| compound | space group | method | result | experiment |
|---|---|---|---|---|
| TiMnBa₂Se₆ | P-3m1 | r2SCAN+rVV10 | net spin moment 0.00 Bohr magnetons per atom | - |
| Heusler Ru2MnSi | Fm-3m | DFT-r2SCAN | shear modulus μ 144 GPa; elastic modulus (E) 364 GPa | - |
| Pr4B4O11F2 | C2/c | DFT-r2SCAN | mean atomic volume 11.1 A^3/atom | - |
| Mg₂BaSi₂ | P4/nmm | DFT-r2SCAN | mean atomic volume 24.1 A^3/atom | Mg2BaSi2 (I4/mmm): volume 23.98 Å³/atom (diffraction) |